{"compound": "ordered Rb0.5Na3.5CoO3", "space_group": "C2/m, No. 12", "method": "r²SCAN and HSE06", "highest polar LO phonon frequency [cm^-1]": 697}
{"compound": "InN (indium nitride)", "method": "BLYP", "formation energy [eV atom⁻¹]": 0.19, "experiment": "formation enthalpy -17 kJ/mol"}
{"compound": "Pt3AgZn4", "space_group": "Pmmm, No. 47", "method": "DFT-r2SCAN", "computed E_g [eV]": 0.00}
{"compound": "Cu2SiS3", "space_group": "Imm2, No. 44", "method": "DFT-r2SCAN", "average LO phonon energy [meV]": 47}
{"compound": "Ag3CuS2", "space_group": "R-3m, No. 166", "method": "DFT-r2SCAN", "bandgap (r2SCAN, SOC not included) [eV]": 1.71, "experiment": "Ag3CuS2 (I41/amd): optical gap 1.05 eV (at room temperature, by diffuse reflectance, on a powder)"}
{"compound": "MgAg2SiTe4", "space_group": "I-42m, No. 121", "system": "-3% biaxial strain in the (100) plane", "method": "DFT-r2SCAN", "lowest zone-center optical phonon frequency (negative if imaginary) [cm^-1]": 27.17}
{"compound": "Rb3Y3NpO8", "space_group": "R-3m, No. 166", "method": "r²SCAN+U", "principal EFG component V_zz at the Rb site [×10²¹ V/m²]": -10.3, "electric field gradient asymmetry η at the rubidium nucleus": 0.53, "magnitude of the Rb quadrupole coupling constant [MHz]": 33.2, "Rb NQR frequency ν_NQR (highest line) [MHz]": 17.4, "principal EFG component V_zz at the Y site [×10²¹ V/m²]": 9.92, "electric field gradient asymmetry η at the yttrium nucleus": 0.05}
{"compound": "TlCu(CO3)(OH)", "space_group": "P6_3/m, No. 176", "method": "r²SCAN+rVV10", "Pugh ratio (K/G)": 1.82, "longitudinal sound velocity v_L [km s⁻¹]": 3.20, "transverse speed of sound [km s⁻¹]": 1.80, "Debye velocity [km s⁻¹]": 2.01, "Debye temperature [K]": 256, "κ_min [W/mK]": 0.70}
{"compound": "PdSnSb", "space_group": "F-43m", "system": "on the lattice of NiSnSb", "method": "DFT-HSE06", "N(E) within ~0.2 eV of E_F [states/eV per atom]": 0.459, "⟨v_F⟩ [10⁵ m/s]": 8.862}
{"compound": "NaTlTcF6", "space_group": "P-31c", "method": "DFT-r2SCAN", "formation energy relative to the convex hull [meV per atom]": 25, "cohesive energy E_c [eV atom⁻¹]": 4.17, "density [g/cc]": 4.45, "formation energy E_f calculated with spin–orbit coupling (SOC) [eV atom⁻¹]": -2.517}
{"compound": "C16H23N3O5", "space_group": "P1, No. 1", "method": "r²SCAN+rVV10", "Bader volume averaged over C sites [Å³]": 8.6, "Bader volume averaged over H sites [Å³]": 6.0, "Bader volume averaged over O sites [Å³]": 15.8, "Bader volume averaged over N sites [Å³]": 13.6}
{"compound": "SrHfV2O8", "space_group": "C2/m, No. 12", "system": "+1.5% uniaxial strain along [001]", "method": "HSE06+BSE", "E_B of the lowest-lying direct exciton [eV]": 1.363, "excitation energy of the lowest-lying bright excitonic state [eV]": 3.449, "refractive index at 589 nm including excitonic effects": 2.031}
{"compound": "Cu3B6O12·H2O", "space_group": "Fdd2, No. 43", "method": "r²SCAN shifted to the HSE06 gap", "threshold energy for direct absorption of 1 per micrometer [eV]": 4.07, "computed blueshift of the absorption onset from the bandgap [eV]": 0.14, "threshold energy for direct absorption of 10 per micrometer [eV]": 4.22, "optical absorption coefficient for vertical transitions at a wavelength of 589 nm [per μm]": 0.00, "ideal solar cell efficiency for a 0.5 μm thick absorber with direct absorption only [%]": 0.0}
{"compound": "BeGeAs2", "space_group": "I-42d", "method": "DFT-r2SCAN", "highest polar LO phonon frequency [cm^-1]": 546}
{"compound": "C4H6N4O3S2", "space_group": "P-1", "system": "-1.5% biaxial strain in the (100) plane", "method": "HSE06+D3(BJ)", "remark": "doubtful", "effective mass of electrons [m_e]": 3.06}
{"compound": "film of a-Al0.8Hf0.2O1.6 on GaN", "method": "r²SCAN with hybrid band edges", "remark": "a learned potential made the glass", "hole barrier height [eV]": 1.494}
{"compound": "Mg15GaSi15BAs32", "space_group": "P1", "system": "(01-1) surface", "method": "DFT-r2SCAN", "remark": "may be polar", "surface energy per unit area [J m⁻²]": 0.71}
{"compound": "C14 HfFe2", "method": "DFT-r2SCAN", "largest atomic magnetic moment [Bohr magnetons]": 2.56, "saturation magnetization [T]": 0.98, "absolute spin polarisation at the Fermi level [%]": 15, "energy advantage of parallel spin alignment over the best alternative arrangement [meV per magnetic atom]": 141, "experiment": "HfFe2 (MgCu2 type, Fd-3m): saturation moment per atom 0.973 μB"}
{"compound": "R-3m MoB2(10-14) on I41/amd YSi2(001)", "method": "r²SCAN+rVV10", "work of separation [J m⁻²]": 2.35, "shortest interatomic distance across the interface [angstrom]": 2.00, "ΔΦ (film relative to the substrate) [eV]": 0.366}
{"compound": "Li2SrSiO4 (lithium strontium orthosilicate)", "space_group": "P3_121, No. 152", "system": "at 300 K", "method": "DFT-r2SCAN", "κ_L ∥ a (within one 100 nm grain) [W/mK]": 2.9, "intragrain lattice thermal conductivity along b for a grain size of 100 nm [W/mK]": 2.9, "single-grain lattice thermal conductivity κ_l (c axis, 100 nm grain) [W/mK]": 2.8}
{"compound": "enstatite (magnesium metasilicate)", "system": "Li substitutional on Mg, site 8c at 0.14 0.12 0.51, in the growth that favours it most", "method": "r²SCAN with HSE06 band edges", "remark": "further charges may be stable", "defect formation energy with E_F halfway between the VBM and CBM [eV]": -0.10}
{"compound": "ordered Si0.5Ge0.5S2", "space_group": "P-3m1, No. 164", "system": "2 + 2 superlattice", "method": "HSE06+D3", "computed E_g [eV]": 1.47}
{"compound": "PbZrO3 (lead zirconate)", "space_group": "Ima2, No. 46", "method": "DD-r²SCANH", "computed E_g [eV]": 3.77}
{"compound": "kotoite-type cadmium orthoborate", "system": "p-type carriers", "method": "HSE06 with spin–orbit coupling", "900 K Seebeck coefficient when doped to 1e+18 carriers per cubic centimeter [uV/K]": 730, "900 K Seebeck coefficient when doped to 1e+19 carriers per cubic centimeter [uV/K]": 532, "900 K Seebeck coefficient when doped to 1e+20 carriers per cubic centimeter [uV/K]": 337, "900 K Seebeck coefficient when doped to 1e+21 carriers per cubic centimeter [uV/K]": 162}
{"compound": "FeCoAl12", "space_group": "Amm2, No. 38", "method": "DFT-r2SCAN", "Fe 3d electron count per atom (filled states)": 7.2, "centre of gravity of the occupied Fe 3d states with respect to the Fermi energy [eV]": -2.06, "Co 3d electron count per atom (filled states)": 8.1, "centre of gravity of the occupied Co 3d states with respect to the Fermi energy [eV]": -2.46, "Al 3p electron count per atom (filled states)": 2.1, "centre of gravity of the occupied Al 3p states with respect to the Fermi energy [eV]": -4.65}
{"compound": "EuAgBi", "space_group": "P6_3mc, No. 186", "method": "DFT-PBEsol", "mean atomic volume [Å³ per atom]": 26.4, "experiment": "EuAgBi (P63/mmc): volume 27.94 Å³/atom (diffraction)"}
{"compound": "Sr4CuRh2O9", "space_group": "C2", "method": "DFT-r2SCAN", "saturation magnetization [T]": 0.090, "degree of spin polarisation at the Fermi energy [%]": -100}
{"compound": "La3Ni4Ga2", "space_group": "C2/m, No. 12", "method": "DFT-r2SCAN", "λ": 0.71, "partial λ of the lowest three phonon branches relative to λ_tot [%]": 26, "critical temperature for superconductivity [K]": 3.0, "T_c (anisotropic) [K]": 3.3, "Tc (McMillan) [K]": 3.3, "Tc (Allen-Dynes) [K]": 3.4}
{"compound": "Ba2CuTeO6", "space_group": "I4/mmm", "method": "DFT-r2SCAN", "elastic modulus c11 [GPa]": 276, "elastic modulus c12 [GPa]": 72.1, "elastic modulus c13 [GPa]": 79.3, "elastic modulus c33 [GPa]": 128, "elastic modulus c44 [GPa]": 68.5, "elastic modulus c66 [GPa]": 55.3}
{"compound": "Rh2BiAsS2", "space_group": "P21", "method": "DFT-HSE06", "mean atomic volume [Å³ per atom]": 17.7}
{"compound": "ordered Cd0.5Hg0.5S", "space_group": "P-4m2, No. 115", "system": "at 8 GPa", "method": "Stillinger-Weber (force field)", "lowest zone-center optical phonon frequency (negative if imaginary) [cm^-1]": 60.50}
{"compound": "CaNi3(CO3)4", "space_group": "R32, No. 155", "method": "r²SCAN+U", "shear modulus of elasticity [GPa]": 46.5, "Young's modulus E [GPa]": 124, "Poisson ratio": 0.34, "density [g/cc]": 3.80, "bulk modulus [GPa]": 122, "universal anisotropy index (5G_V/G_R + K_V/K_R − 6)": 1.8}